Simulation summary

According to PBEsol, Si3C5 (space group P-43m) has a mean linear thermal expansion coefficient at 300 K of 2.540 10⁻⁶/K, a mean Grüneisen parameter at 300 K of 0.827, a heat capacity at constant pressure at 300 K of 101.44 J/(mol K) and an entropy at 298.15 K of 58.656 J/(mol K).
According to PBEsol, α-CsCl (space group Pm-3m) has a mean linear thermal expansion coefficient at 300 K of 49.46 10⁻⁶/K, a mean Grüneisen parameter at 300 K of 2.263, a heat capacity at constant pressure at 300 K of 54.12 J/(mol K) and an entropy at 298.15 K of 102.10 J/(mol K). As measured, CsCl (Pm-3m) has a linear thermal expansion coefficient of 46.6 10⁻⁶/K (CsCl structure, 300 K, X-ray), a Grüneisen parameter of 1.99 (298 K, thermodynamic Grüneisen parameter), a heat capacity of 52.08 J/(mol K) (279.54 K) and a standard entropy of 101 J/(mol K) (298.15 K, evaluated compilation).
According to PBEsol, rock-salt LiCl (space group Fm-3m) has a mean linear thermal expansion coefficient at 300 K of 41.69 10⁻⁶/K, a mean Grüneisen parameter at 300 K of 1.873, a heat capacity at constant pressure at 300 K of 49.12 J/(mol K) and an entropy at 298.15 K of 57.76 J/(mol K). Experimentally, it has a linear thermal expansion coefficient of 46 10⁻⁶/K (literature value), a Grüneisen parameter of 1.639 (rock salt, 300 K, from measured expansion, bulk modulus and Cp, ultrasonic pulse), a heat capacity of 48.03 J/(mol K) (298.15 K) and a standard entropy of 59.3 J/(mol K) (cubic, 298 K).
At the PBEsol level, Au (space group Fm-3m) (at 6 GPa) shows a mean linear thermal expansion coefficient at 300 K of 11.64 10⁻⁶/K, a mean Grüneisen parameter at 300 K of 2.942, a heat capacity at constant pressure at 300 K of 25.36 J/(mol K) and an entropy at 298.15 K of 45.79 J/(mol K). Measurements on Au (Fm-3m) at ambient pressure find a linear thermal expansion coefficient of 14.2 10⁻⁶/K (298 K, CRC Handbook value), a Grüneisen parameter of 3.04 (from cV/beta extrapolated to 0 K) and a standard entropy of 47.4 J/(mol K) (298.15 K, evaluated compilation). Measurements on Au (fcc, Fm-3m) at ambient pressure find a heat capacity of 25.6 J/(mol K) (293 K).
At the PBEsol level, rock-salt KBr (space group Fm-3m) shows a mean linear thermal expansion coefficient at 300 K of 38.57 10⁻⁶/K, a mean Grüneisen parameter at 300 K of 1.586, a heat capacity at constant pressure at 300 K of 51.72 J/(mol K) and an entropy at 298.15 K of 95.64 J/(mol K). When it is measured, the linear thermal expansion coefficient is 42 10⁻⁶/K (rock-salt), the Grüneisen parameter is 1.46 (NaCl structure, 298 K, thermal expansion data), the heat capacity is 52.3 J/(mol K) (300 K) and the standard entropy is 23.05 cal/(mol K) (298.16 K).
At the PET-OMAD-S (machine-learned potential) level, half-Heusler LuPtSb shows a mean linear thermal expansion coefficient at 300 K of 10.56 10⁻⁶/K, a mean Grüneisen parameter at 300 K of 1.854, a heat capacity at constant pressure at 300 K of 74.01 J/(mol K) and an entropy at 298.15 K of 122.82 J/(mol K).
According to PBEsol, cubic ordered Zn0.25Hg0.75Se (space group P-43m) has a mean linear thermal expansion coefficient at 300 K of 4.412 10⁻⁶/K, a mean Grüneisen parameter at 300 K of 0.490, a heat capacity at constant pressure at 300 K of 48.36 J/(mol K) and an entropy at 298.15 K of 92.96 J/(mol K).
According to PBEsol, zincblende BeS (space group F-43m) has a mean linear thermal expansion coefficient at 300 K of 5.804 10⁻⁶/K, a mean Grüneisen parameter at 300 K of 0.799, a heat capacity at constant pressure at 300 K of 36.16 J/(mol K) and an entropy at 298.15 K of 30.14 J/(mol K). In experiments on it, the heat capacity is 34.1 J/(mol K) (298 K) and the standard entropy is 34 J/(mol K) (cubic).
At the PBE level, tetragonal ordered Zn0.5Hg0.5Te (space group P-4m2) shows a mean linear thermal expansion coefficient at 300 K of 10.26 10⁻⁶/K, a mean Grüneisen parameter at 300 K of 0.961, a heat capacity at constant pressure at 300 K of 49.20 J/(mol K) and an entropy at 298.15 K of 96.98 J/(mol K).
At the PBEsol level, Ir shows a mean linear thermal expansion coefficient at 300 K of 6.076 10⁻⁶/K, a mean Grüneisen parameter at 300 K of 2.465, a heat capacity at constant pressure at 300 K of 24.87 J/(mol K) and an entropy at 298.15 K of 35.02 J/(mol K). Experimentally, Ir (Fm-3m) has a linear thermal expansion coefficient of 6.41 10⁻⁶/K (293 K), a Grüneisen parameter of 2.4 (close-packed), a heat capacity of 25 J/(mol K) (fcc) and a standard entropy of 8.48 cal/(mol K) (fcc, 298 K).
According to PET-OMAD-S (machine-learned potential), L12 AgAu3 (space group Pm-3m) has a mean linear thermal expansion coefficient at 300 K of 15.99 10⁻⁶/K, a mean Grüneisen parameter at 300 K of 2.891, a heat capacity at constant pressure at 300 K of 101.88 J/(mol K) and an entropy at 298.15 K of 184.24 J/(mol K).
At the PET-OMAD-S (machine-learned potential) level, Ti3NbC4 (space group Pm-3m) shows a mean linear thermal expansion coefficient at 300 K of 7.498 10⁻⁶/K, a mean Grüneisen parameter at 300 K of 1.961, a heat capacity at constant pressure at 300 K of 142.88 J/(mol K) and an entropy at 298.15 K of 111.04 J/(mol K).
At the PET-OMAD-S (machine-learned potential) level, cubic ordered Mg0.25Zn0.75O (space group Pm-3m) shows a mean linear thermal expansion coefficient at 300 K of 16.34 10⁻⁶/K, a mean Grüneisen parameter at 300 K of 2.374, a heat capacity at constant pressure at 300 K of 43.28 J/(mol K) and an entropy at 298.15 K of 42.70 J/(mol K).
At the PBEsol level, CsCl-type TiRu (pressurized to 3 GPa) shows a mean linear thermal expansion coefficient at 300 K of 5.969 10⁻⁶/K, a mean Grüneisen parameter at 300 K of 1.634, a heat capacity at constant pressure at 300 K of 45.92 J/(mol K) and an entropy at 298.15 K of 51.40 J/(mol K).
According to PBE, Mo (pressurized to 7.5 GPa) has a mean linear thermal expansion coefficient at 300 K of 4.635 10⁻⁶/K, a mean Grüneisen parameter at 300 K of 1.595, a heat capacity at constant pressure at 300 K of 23.75 J/(mol K) and an entropy at 298.15 K of 28.50 J/(mol K). Experiment gives Mo (Im-3m) at ambient pressure a linear thermal expansion coefficient of 4.8 10⁻⁶/K (293 to 373 K), a heat capacity of 24.06 J/(mol K) (298 K) and a standard entropy of 6.83 cal/(mol K) (298 K, low-temperature calorimetry). Experiment gives Mo (bcc, Im-3m) at ambient pressure a Grüneisen parameter of 1.57 (298 K, from expansion, compressibility and heat capacity).
At the PBEsol level, cubic ordered CuBr0.75Cl0.25 (space group P-43m) shows a mean linear thermal expansion coefficient at 300 K of 9.830 10⁻⁶/K, a mean Grüneisen parameter at 300 K of 0.881, a heat capacity at constant pressure at 300 K of 48.44 J/(mol K) and an entropy at 298.15 K of 86.66 J/(mol K).